Cu2BeSnS4 in I-42m was studied in HSE06, where its theoretical energy band gap equals 1.16 eV.
Within HSE06, ZrI$_{2}$ in P6$_{3}$/mmc, No. 194 is found to have a theoretical energy band gap of 0.83 eV. Experimentally, ZrI2 (α (β-MoTe2 type), P21/m) has a band gap of 0.1 eV (approximate, electrical).
Hg$_{5}$In$_{4}$Cl$_{4}$ in C2/m, No. 12 was studied in r2SCAN+rVV10, where its theoretical energy band gap equals 0.00 eV.
Within r²SCAN, Na$_{2}$CrIr$_{2}$S$_{6}$ in C2/m, No. 12 is found to have a theoretical energy band gap of 0.00 eV.
YNb$_{3}$O$_{6}$ in P6$_{3}$/mcm, No. 193 was studied in HSE06, where its theoretical energy band gap equals 2.01 eV.
Within HSE06, Bi$_{2}$SnS$_{4}$ in C2/m, No. 12 is found to have a theoretical energy band gap of 1.07 eV. Experiment gives Bi2SnS4 (hexagonal) a band gap of 0.54 eV.
Au$_{9}$InSn$_{2}$ in P-1, No. 2 was studied in r²SCAN, where its theoretical energy band gap equals 0.00 eV.
Ni$_{2}$Sn$_{2}$Sb in P2$_{1}$/m, No. 11 was studied in HSEsol, where its theoretical energy band gap equals 0.00 eV.
Within GGA-PBEsol, Ba$_{6}$Sn$_{2}$PbGe$_{3}$ in C2, No. 5 is found to have a theoretical energy band gap of 0.00 eV.
Within SOGGA11, Y$_{2}$WMoSi$_{2}$C in Cm, No. 8 (+2% strain along [001], no Poisson relaxation) is found to have a theoretical energy band gap of 0.00 eV.
chalcopyrite AgInTe$_{2}$ was studied in HSE06, where its theoretical energy band gap equals 0.98 eV. Experimentally, it has a band gap of 1.0 eV (approximate).
Within HSE06, CuGaC$_{4}$N$_{4}$ in P-43m, No. 215 is found to have a theoretical energy band gap of 4.64 eV.
Within HSE06, Mg3Be8Al6Ge2N16 in C2/m is found to have a theoretical energy band gap of 3.56 eV.
Zr$_{4}$N$_{2}$AsSb in P-6m2, No. 187 was studied in LAK, where its theoretical energy band gap equals 0.00 eV.
Sr2PtO4 in Cmmm (on the lattice of Ca2PtO4) was studied in HSE06, where its theoretical energy band gap equals 2.52 eV.
Dy$_{3}$CoAlS$_{7}$ in P6$_{3}$, No. 173 was studied in HSE06 (remark: 4f levels left out), where its theoretical energy band gap equals 1.85 eV.
double perovskite Cs$_{2}$NaYBr$_{6}$ ((001) plane strained biaxially by +1.6%, remaining dimensions unchanged) was studied in BLYP, where its theoretical energy band gap equals 4.05 eV.
The (111) surface of Fe in Fm-3m (7.9 Å film) was studied in HSE06, where its theoretical energy band gap equals 0.00 eV. When bulk Fe (Im-3m) is measured, the band gap is 0 eV (a metal, no gap).
Within HSE06, the (10-10) surface of TiPdAl in P63/mmc (11.5 Å film) is found to have a theoretical energy band gap of 0.00 eV.
Within GW (G0W0 from HSE06), HgIn$_{4}$As$_{4}$Se in R3m, No. 160 is found to have a theoretical energy band gap of 0.32 eV.
Within evGW0@r2SCAN, Be3ZnSe3Te in Pm is found to have a theoretical energy band gap of 2.80 eV.
Within r²SCAN, Li15Ni2Co15C64O64 in R3m is found to have a theoretical energy band gap of 1.07 eV.
Within M06-SX, SrO in P6$_{3}$/mmc, No. 194 (fixed BaO cell) is found to have a theoretical energy band gap of 3.15 eV. Measurements on unstrained SrO (Fm-3m) find a band gap of 5.7 eV.
Cs$_{2}$KMgF$_{6}$ in Fm-3m, No. 225 was studied in HSE06, where its theoretical energy band gap equals 0.63 eV.